Calculated properties

Experimentally, Ba3AlP3 (Cmce) has a volume of 30.23 Å³/atom (200 K, diffraction). We ran r²SCAN+rVV10 on Ba3AlP3 in P21/c and found that its V/N is 30.3 Å³/atom.
We ran a dielectric-dependent hybrid + SOC on the interface of β-Al$_{0.5}$In$_{0.5}$GaO$_3$ with β-Al$_{0.25}$In$_{0.5}$Ga$_{1.25}$O$_3$ on β-In$_{0.25}$Ga$_{1.75}$O$_3$(010) (remark: this method failed a lab check: barrier for holes) and found that its hole barrier from the first layer into the second layer is 0.046 eV.
When Ti$_2$Fe$_4$AlGa in Pmma (2 + 2 superlattice) is calculated with GGA-PBEsol, the net spin moment is 0.12 Bohr magnetons per atom.
We ran r²SCAN on CrPd3Au4 in Immm and found that its density of electronic states at ε$_F$ is 0.42 per eV per atom.
When Ba$_3$SrTi$_4$O$_{12}$ in I4mm is calculated with r²SCAN, the size of the Ti NMR quadrupolar coupling C$_Q$ is 9.27 MHz and the position of the highest-frequency peak in the titanium NQR spectrum is 1.97 MHz.
We ran r²SCAN on a (10$\bar{1}$1) slab of Zr$_2$RuAl$_3$ in P6$_3$/mmc (outermost layer Zr, subsurface 2 Al) and found that its workfunction is 3.96 eV.
When MgTa$_2$O$_6$(101) (P4$_2$/mnm) on an Al$_2$O$_3$(01$\bar{1}$2) (R$\bar{3}$c) substrate is calculated with r²SCAN+rVV10 with HSE06 band edges, the hole barrier from the film into the substrate is 1.68 eV and the electron barrier from the substrate into the film is -2.07 eV.
When the point defect $\mathrm{H_{i}}$ in Cd$_3$BeTe$_4$ in I$\bar{4}$2m (in the growth that favours it most) is calculated with r²SCAN+rVV10 with HSE06 band edges, the energy of formation for net charge +1 with the electron chemical potential at the VBM is 1.20 eV, the energy of formation for net charge 0 with the electron chemical potential at the VBM is 2.48 eV and the energy of formation for net charge -1 with the electron chemical potential at the VBM is 2.87 eV.
When the point defect $\mathrm{Al_{Ge}}$ in monoclinic Cu$_2$GeS$_3$ in Cc is calculated with r²SCAN with HSE06 band edges, the ε(0/-1) − E$_v$ is 0.06 eV and the E$_c$ − ε(0/-1) is 1.14 eV.
We ran r²SCAN+U on Sr3BiMnO6 in P21/c and found that its elastic modulus c$_{11}$ is 182 GPa, its elastic modulus c$_{12}$ is 46.8 GPa, its elastic modulus c$_{13}$ is 62.3 GPa, its elastic modulus c$_{22}$ is 124 GPa, its elastic modulus c$_{23}$ is 49.8 GPa and its elastic modulus c$_{33}$ is 179 GPa.
When W$_2$C(101) (Pbcn)/Ge(111) (Fd$\bar{3}$m) is calculated with r²SCAN+rVV10 (remark: this method failed a lab check: work of separation), the W$_{sep}$ is 3.02 J/m².
When Ca$_2$V$_2$O$_7$ in Ima2 is calculated with r²SCAN, the ε$_{elec}$ from r2SCAN is 5.31.
We ran r²SCAN on V$_4$Mn$_5$ in I4/mmm (+3% shear strain between [001] and [100]) and found that its mean NN distance is 2.429 Å, its shortest V–neighbor distance in the first coordination shell is 2.423 Å and its distance from V to its farthest first-shell neighbor is 2.530 Å.
When Ag$_2$CdSiTe$_2$Se$_2$ in C2 is calculated with r²SCAN+rVV10, the B$_0$ is 46 GPa.
We ran r²SCAN+rVV10 on Cs$_2$KAs in P6$_3$/mmc and found that its upper limit of the phonon spectrum is 145 cm⁻¹, its highest LO phonon frequency at Γ is 145 cm⁻¹, its average phonon frequency is 71 cm⁻¹, its equivalent Debye temperature for the first phonon frequency moment is 136 K, its largest gap in the phonon spectrum is 11 cm⁻¹ and its ZPE is 13.2 meV/atom.
We ran GGA-PBEsol on the neutral point defect $\mathrm{Zn_{Ti}}$ (site 1 of 2) in Ti$_4$Pd$_5$Zn in P4/mmm (40-atom cell) and found that its DOS within ~0.4 eV of E$_F$ is 0.940 states/eV per atom.
When K$_2$SnBi$_2$ in C2/m is calculated with r²SCAN+rVV10, the mean Bader effective charge Q$_B$ of K is 0.75 e, the mean Bader effective charge Q$_B$ of Sn is -0.13 e and the mean Bader effective charge Q$_B$ of Bi is -0.68 e.
When TlPbBr$_2$Cl in Cmcm is calculated with r²SCAN+rVV10, the zz component of the Tl electric-field-gradient tensor in its principal axis system is -0.95 ×10²¹ V/m², the (V$_{xx}$ − V$_{yy}$)/V$_{zz}$ at the Tl site is 0.48, the zz component of the Pb electric-field-gradient tensor in its principal axis system is 5.70 ×10²¹ V/m², the (V$_{xx}$ − V$_{yy}$)/V$_{zz}$ at the Pb site is 0.46, the zz component of the Br electric-field-gradient tensor in its principal axis system is -11.4 ×10²¹ V/m² and the (V$_{xx}$ − V$_{yy}$)/V$_{zz}$ at the Br site is 0.12.
When MgZn$_2$V$_3$O$_8$ in C2/m is calculated with HSE, the computed minimum direct band gap is 1.86 eV.
When a (110) slab of MgZr$_3$Ti$_2$ in P4/mmm (8.5 Å film) is calculated with GGA-PBEsol, the DOS within ~0.2 eV of E$_F$ is 1.446 states/eV per atom.
When Co5Ni in P-62m is calculated with r²SCAN + SOC, the orbital contribution to the Ni magnetic moment with spins oriented along the c axis is 0.045 Bohr magnetons and the local orbital moment on Ni for spin quantisation along the a axis is 0.037 Bohr magnetons.
We ran r²SCAN on ordered In$_{0.125}$Ga$_{0.75}$Al$_{0.125}$ in Amm2 and found that its ρλ figure of merit along the worst transport axis is 8.44 ×10⁻¹⁶ Ω m².
When Al$_{0.6}$Hf$_{0.4}$O$_{1.46}$N$_{0.16}$ in contact with 4H-SiC is calculated with r²SCAN with hybrid band edges (remark: a learned potential made the glass), the hole barrier from the semiconductor into the insulator is 2.054 eV.
When Ti$_8$In$_4$CN$_3$ in P$\bar{3}$m1 is calculated with r²SCAN, the ρλ figure of merit along the worst transport axis is 59.6 ×10⁻¹⁶ Ω m².
We ran HSE on a random alloy of Ba0.1Ca0.9WO4 in I41/a and found that its bandgap calculated with spin–orbit coupling (SOC) is 5.71 eV and its computed bandgap bowing coefficient b is 0.30 eV.
We ran r²SCAN+U on Rb$_2$Ni(CO$_3$)$_2$ in R$\bar{3}$m and found that its net spin moment is 0.00 Bohr magnetons per atom.
We ran r²SCAN+rVV10 on MoSi$_2$(110) (I4/mmm)/ZnSe(110) (F$\bar{4}$3m) (remark: this method failed a lab check: work of separation) and found that its W$_{sep}$ is 0.98 J/m².
When TiW$_3$B$_4$ in Pmm2 is calculated with r²SCAN, the ħω_p is 5.33 eV, the rms Fermi velocity ⟨v_F²⟩^(1/2) is 5.69 ×10⁵ m/s, the bulk resistivity × electron mean free path is 10.9 ×10⁻¹⁶ Ω m², the minimum plasma frequency is 4.69 eV, the Drude plasma energy (maximum over directions) is 5.87 eV and the resistivity–mean free path product along the best axis is 9.47 ×10⁻¹⁶ Ω m².
When Ca$_3$LaZn$_4$ in P4/mmm is calculated with r²SCAN, the real permittivity ε′ at 633 nm is -5.4 and the imaginary part of the dielectric function at 633 nm is 16.
When Ca2IrCu3Ge4 in P-4m2 is calculated with r²SCAN, the imaginary part of the interband dielectric function at 3 eV is 8.2 and the imaginary part of the interband dielectric function at 5 eV is 8.1.
When Na$_4$NiMn$_3$S$_8$ in R$\bar{3}$m is calculated with r²SCAN, the ρλ figure of merit along the worst transport axis is 134 ×10⁻¹⁶ Ω m² and the spin polarisation of the current is 100 %.
We ran r²SCAN on Zr5Sn3O in P63/mcm and found that its formation enthalpy is -1.14 eV per atom.